At the r²SCAN level, SrMgPF (P-3m1) shows a total magnetic moment per atom of 0.00 μB/atom.
According to LDA, a (010) slab of orthorhombic ordered Sb₂Se₁.₅Te₁.₅ (Immm, #71) (9.1 Å thick layer) (remark: doubtful: it includes the strain energy of another functional's geometry) has a surface energy σ of 0.29 J/m².
According to r²SCAN, the S 2p core level of orthorhombic GeS (Pnma) (reference: 2H-TaS2, in space group 194) has a core-electron binding energy (CEBE) measured from the VB top of 161.47 eV, a core-level ΔE_b of 0.66 eV, an initial-state contribution to the core-level shift of 0.54 eV and a final-state contribution to the core-level shift of 0.12 eV.
At the r²SCAN level, Sr3Au4Al4 (I-43m) shows an Im ε_inter at ħω = 0.5 eV of 62, an Im ε_inter at ħω = 0.75 eV of 36, an Im ε_inter at ħω = 1 eV of 39, an Im ε_inter at ħω = 1.25 eV of 32, an Im ε_inter at ħω = 1.5 eV of 22 and an Im ε_inter at ħω = 2 eV of 17.
According to HSE06, Ni3V2O8 (Cmce) has a theoretical direct gap E_g^dir of 4.15 eV. Experiment gives Ni3V2O8 (Cmce) a band gap of 2.35 eV (Kagome staircase, commensurate antiferromagnetic state, single crystal, 1.6 K, optical absorption).
According to r2SCAN+rVV10, a (100) slab of monoclinic Ag₃BiTe₄ (C2/m, #12) (terminated by half a plane of Ag, with Te beneath) has a shift of the outer Ag atoms toward the vacuum, relative to the slab midplane of -1.44 Å.
According to GGA-PBEsol, a (101̄0) slab of hexagonal Hf₅In (P6̄2m, #189) (14.1 Å thick layer) has a workfunction of 3.34 eV.
At the r2SCAN+rVV10 with HSE06 band edges level, the Mo₀.₅W₀.₅S₂/HfSe₂ vdW heterojunction shows a conduction-band edge of the top layer above that of the bottom layer of 0.737 eV.
According to r²SCAN, orthorhombic Y₃PtZn₃ (Imm2, #44) (remark: metallic, and in good metals electrons carry most of the heat) has a B/G of 2.75, a longitudinal sound velocity of 3.90 km/s, a transverse sound velocity of 1.93 km/s, an average sound speed v_avg of 2.16 km/s, a Debye temperature θ_D of 230 K and a κ_L,min of 0.55 W/m·K.
At the r2SCAN+SOC level, holes in zinc-blende CdS (F-43m) shows a thermoelectric power at 300 K and a carrier density of 1e+18 cm⁻³ of 598 uV/K, a thermoelectric power at 300 K and a carrier density of 1e+19 cm⁻³ of 401 uV/K, a thermoelectric power at 300 K and a carrier density of 1e+20 cm⁻³ of 215 uV/K and a thermoelectric power at 300 K and a carrier density of 1e+21 cm⁻³ of 71 uV/K.
At the r2SCAN+rVV10 level, tetragonal Rb₂HfIBr₅ (I4mm, #107) shows a hole effective mass in the ab plane of 1.8 m0 and a hole effective mass along the c axis of 0.67 m0.
According to r2SCAN+rVV10, monoclinic PtS₂Cl₂ (C2/m, #12) has a theoretical band gap of 0.93 eV.